Computed values

With r²SCAN+rVV10, we obtain for amorphous Si0.63Zn0.19Ti0.18O1.81 (remark: a learned potential made the glass) a vibrational entropy at 300 K of 1.97 k_B per atom and an energy of zero-point motion of 92.6 meV atom⁻¹.

With a learned potential, harmonic, on a structure that the potential relaxed and DFT didn't, we obtain for CaCrP2O7 (P2_1/c, #14) (element: Ca) a MLIP ratio of the top to the bottom of the first phonon gap (1 if gapless) of 1.03, a vibrational zero-point energy calculated with a machine learning force field of 92.4 meV atom⁻¹, a vibrational entropy at 298 K from a machine-learning potential of 178 J/(mol K) and a Ca-projected average phonon frequency ⟨ω⟩ (ML potential) of 190 cm-1.

Calculations on InGa7N8 (Cm) with r²SCAN yield an entropy of lattice vibrations at 50 K of 11 J/(mol K), an entropy of lattice vibrations at 100 K of 59 J/(mol K), an entropy of lattice vibrations at 200 K of 170 J/(mol K), an entropy of lattice vibrations at 298 K of 270 J/(mol K), an entropy of lattice vibrations at 600 K of 499 J/(mol K) and an entropy of lattice vibrations at 1000 K of 691 J/(mol K).

With r²SCAN+U, we obtain for RbCr4O8 (I4/m, #87) an energy above hull (E_hull) of 19 meV atom⁻¹, a DOS at the Fermi level of 0.21 per eV per atom, a γ_bare of 6.4 mJ/(mol K²) and a mass density of 4.90 g/cc.

In experiments on Mn3Ga (tetragonal DO22, I4/mmm) at ambient pressure, the Sommerfeld coefficient is 19 mJ/(mol K²) (polycrystal, fit below 5 K, low-temperature specific heat). With PBEsol+DMFT, we obtain for Mn3Ga (P6_3/mmc, #194) (at 4 GPa) (remark: not the ground state) a γ_el of 73.04 mJ/(mol K²).

With PBEsol+DMFT, we obtain for Sn2WMoTe8 (P3m1, #156) a γ_el of 9.59 mJ/(mol K²).

With r²SCAN+rVV10, we obtain for CuNiTe (C2/m, #12) an energy above hull (E_hull) of 76 meV atom⁻¹, an E_coh of 3.91 eV per atom, a DOS at the Fermi level of 0.59 per eV per atom, a γ_bare of 4.17 mJ/(mol K²), a mass density of 7.90 g/cc and a spin-orbit-corrected formation energy per atom of -0.057 eV per atom.

With r²SCAN+U, we obtain for NaFe(SO4)2 (C2/m) a heat capacity at 50 K and constant volume of 38 J/(mol K), a heat capacity at 100 K and constant volume of 91 J/(mol K), a heat capacity at 200 K and constant volume of 156 J/(mol K), a heat capacity at 298 K and constant volume of 197 J/(mol K), a heat capacity at 600 K and constant volume of 257 J/(mol K) and a heat capacity at 1000 K and constant volume of 282 J/(mol K).

Calculations on Li2IrTeSe5 (P2_1/c, #14) with PET-MAD, harmonic, at constant volume, on a structure that the potential relaxed and DFT didn't yield a constant-volume heat capacity C_V at 298 K (MLIP, harmonic approximation) of 210.6 J/(mol K).

In experiments on Ca2SiO4 (Pnma), the heat capacity is 126.8 J/(mol K) (γ, 298 K). In experiments on Ca2SiO4 (P21/c), the bulk modulus is 103 GPa (powder). In experiments on Ca2SiO4 (β, P21/c), the linear thermal expansion coefficient is 14.4 10⁻⁶/K (mean over a temperature range). With first-order quasi-harmonic phonons in HSE06 (with r²SCAN's k-mesh correction), we obtain for gamma-Ca2SiO4 (Pnma) a HSE06 direction-averaged linear CTE at 300 K of 8.7 ppm/K, a HSE06 average coefficient of linear thermal expansion between 300 and 1000 K of 10.2 ppm/K, a Grüneisen γ (300 K, HSE06) of 1.11, a rate of pressure rise with temperature at constant volume (HSE06, 300 K) of 2.39 MPa/K, a Reuss bound on the bulk modulus at 300 K calculated with the HSE06 hybrid functional of 89.8 GPa and a specific heat at constant pressure at 300 K calculated with HSE06 of 126.7 J/(mol K).

Calculations on CaIn2Bi (P4/mmm, #123) with r²SCAN+rVV10 yield an energy above hull (E_hull) of 38 meV atom⁻¹, an E_coh of 2.97 eV per atom, a DOS at the Fermi level of 0.38 per eV per atom, a γ_bare of 3.60 mJ/(mol K²), a mass density of 7.24 g/cc and a spin-orbit-corrected formation energy per atom of -0.457 eV per atom.

Calculations on TbPd2Ge2 (I4/mmm, #139) with r²SCAN yield a heat capacity at 50 K and constant volume of 51.5 J/(mol K), a heat capacity at 100 K and constant volume of 91.0 J/(mol K), a heat capacity at 200 K and constant volume of 114.0 J/(mol K), a heat capacity at 298 K and constant volume of 119.5 J/(mol K), a heat capacity at 600 K and constant volume of 123.5 J/(mol K) and a heat capacity at 1000 K and constant volume of 124.0 J/(mol K).

With r²SCAN+rVV10, we obtain for Ba8Te4Se3S (R-3m, #166) a heat capacity at 50 K and constant volume of 230 J/(mol K), a heat capacity at 100 K and constant volume of 341 J/(mol K), a heat capacity at 200 K and constant volume of 382 J/(mol K), a heat capacity at 298 K and constant volume of 392 J/(mol K), a heat capacity at 600 K and constant volume of 397 J/(mol K) and a heat capacity at 1000 K and constant volume of 398 J/(mol K).

Calculations on LaAgOS (P4/nmm, #129) with r²SCAN yield a heat capacity at 50 K and constant volume of 32.0 J/(mol K), a heat capacity at 100 K and constant volume of 58.8 J/(mol K), a heat capacity at 200 K and constant volume of 82.4 J/(mol K), a heat capacity at 298 K and constant volume of 90.8 J/(mol K), a heat capacity at 600 K and constant volume of 97.2 J/(mol K) and a heat capacity at 1000 K and constant volume of 98.8 J/(mol K).

With r²SCAN+rVV10, we obtain for amorphous As43Ge27Te30 (remark: a learned potential made the glass) a vibrational entropy at 300 K of 4.97 k_B per atom and an energy of zero-point motion of 25.3 meV atom⁻¹.

Calculations on NaAg3O2 (Ibam) with r²SCAN, harmonic yield a harmonic vibrational entropy at 298 K from r2SCAN of 198.0 J/(mol K), a r2SCAN maximum zone-center phonon frequency without the nonanalytic correction of 502 cm-1, a r2SCAN imaginary soft-mode frequency (most negative value, 0 if none) of 0 cm-1, a r2SCAN-calculated lowest optical vibrational frequency at Γ (minus sign for imaginary modes) of 23 cm-1, an average phonon frequency (r2SCAN) of 223 cm-1 and a DFT-r2SCAN zero point energy of 41.4 meV atom⁻¹.

With r²SCAN, we obtain for Ti2Co2IrPtZn2 (P-4m2) an energy above hull (E_hull) of 0.0 meV atom⁻¹, an E_coh of 4.92 eV per atom, a DOS at the Fermi level of 0.31 per eV per atom, a γ_bare of 5.84 mJ/(mol K²), a mass density of 11.24 g/cc and a spin-orbit-corrected formation energy per atom of -0.596 eV per atom.

With r²SCAN, we obtain for Ca3Au (Cmcm, #63) an energy above hull (E_hull) of 10 meV atom⁻¹, an E_coh of 2.91 eV per atom, a DOS at the Fermi level of 0.85 per eV per atom, a γ_bare of 8.04 mJ/(mol K²), a mass density of 3.99 g/cc and a spin-orbit-corrected formation energy per atom of -0.504 eV per atom.

With r²SCAN, harmonic, we obtain for LiPd2Ga (I4/mmm, #139) a r2SCAN first phonon gap ω_top/ω_bottom (no gap = 1) of 1.87, a DFT-r2SCAN zero point energy of 37.5 meV atom⁻¹ and a harmonic vibrational entropy at 298 K from r2SCAN of 124.4 J/(mol K).

With PBEsol+DMFT, we obtain for a sheet of TcCl3 (C2/m) (1 layer) a γ_el of 29.252 mJ/(mol K²).

Calculations on Cu2GaTeSe2 (Cc, #9) with r²SCAN yield an energy above hull (E_hull) of 26 meV atom⁻¹, an E_coh of 3.38 eV per atom, a DOS at the Fermi level of 0.45 per eV per atom, a γ_bare of 6.36 mJ/(mol K²), a mass density of 5.83 g/cc and a spin-orbit-corrected formation energy per atom of -0.385 eV per atom.

Calculations on LaTiSi (P4/nmm) with r²SCAN yield an energy above hull (E_hull) of 23 meV atom⁻¹, an E_coh of 5.07 eV per atom, a DOS at the Fermi level of 0.50 per eV per atom, a γ_bare of 3.54 mJ/(mol K²) and a mass density of 5.09 g/cc.

With r²SCAN, we obtain for Mg2ZrPd3 (P4/mmm, #123) an energy above hull (E_hull) of 21 meV atom⁻¹, an E_coh of 4.25 eV per atom, a DOS at the Fermi level of 0.45 per eV per atom, a γ_bare of 6.36 mJ/(mol K²) and a mass density of 7.67 g/cc.

With PBEsol+DMFT, we obtain for TiAl (Fd-3m) a γ_el of 11.186 mJ/(mol K²).

Calculations on Ca2RhAu (P4/mmm, #123) with r²SCAN yield an energy above hull (E_hull) of 49 meV atom⁻¹, an E_coh of 3.84 eV per atom, a DOS at the Fermi level of 0.26 per eV per atom, a γ_bare of 2.44 mJ/(mol K²), a mass density of 7.33 g/cc and a spin-orbit-corrected formation energy per atom of -0.576 eV per atom.

With r²SCAN, we obtain for GaAlTeO6 (P4_2nm, #102) a heat capacity at 50 K and constant volume of 9.9 J/(mol K), a heat capacity at 100 K and constant volume of 44.1 J/(mol K), a heat capacity at 200 K and constant volume of 110.7 J/(mol K), a heat capacity at 298 K and constant volume of 153.0 J/(mol K), a heat capacity at 600 K and constant volume of 201.6 J/(mol K) and a heat capacity at 1000 K and constant volume of 216.0 J/(mol K).

With r²SCAN, we obtain for V4GaAlN2 (P-6m2, #187) an energy above hull (E_hull) of 46 meV atom⁻¹, an E_coh of 5.22 eV per atom, a DOS at the Fermi level of 0.56 per eV per atom, a γ_bare of 10.64 mJ/(mol K²) and a mass density of 5.86 g/cc.

With r²SCAN, we obtain for amorphous Al14Cu5W53Zr28 (remark: a learned potential made the glass) a DOS at the Fermi level of 0.71 per eV per atom and a bare electronic specific heat coefficient of 2.0 ×10⁻⁴ k_B/K per atom.

Calculations on Zr2Rh3Cu (P-3m1, #164) with r²SCAN yield an energy above hull (E_hull) of 0.0 meV atom⁻¹, an E_coh of 6.01 eV per atom, a DOS at the Fermi level of 0.32 per eV per atom, a γ_bare of 4.44 mJ/(mol K²) and a mass density of 9.68 g/cc.

As measured, ThS2 (Pnma) has a heat capacity of 16.8 cal/(mol K) (PbCl2 type, 298 K, sample composition ThS1.974). With r²SCAN, we obtain for PbCl2-type ThS2 (Pnma) a heat capacity at 50 K and constant volume of 20.4 J/(mol K), a heat capacity at 100 K and constant volume of 43.2 J/(mol K), a heat capacity at 200 K and constant volume of 63.3 J/(mol K), a heat capacity at 298 K and constant volume of 69.0 J/(mol K), a heat capacity at 600 K and constant volume of 73.2 J/(mol K) and a heat capacity at 1000 K and constant volume of 74.4 J/(mol K).

Experimentally, AgO (P21/c) has a density of 7.483 g/cm³ (298 K). Calculations on AgO (P4_2/mmc, #131) with r²SCAN yield an energy above hull (E_hull) of 0.0 meV atom⁻¹, an E_coh of 3.01 eV per atom, a DOS at the Fermi level of 0.42 per eV per atom, a γ_bare of 2.00 mJ/(mol K²) and a mass density of 7.08 g/cc.

With ab initio molecular dynamics (r²SCAN, at a learned potential's melting point), we obtain for LaRuGe3 (I4mm, #107) a ΔH_fus (AIMD) of 152.0 kJ/mol, a ΔV_fus/V_solid of 8.6 %, a volume of the solid at the calculated melting point from ab initio molecular dynamics of 20.98 Å3/atom, an AIMD liquid density at the calculated melting point of 6.67 g/cc, an atom-averaged self-diffusivity of the melt at the predicted melting point from first-principles molecular dynamics of 1.3 10⁻⁵ cm²/s and a N(E_F) of the liquid at the calculated T_m (AIMD) of 0.58 per eV and atom.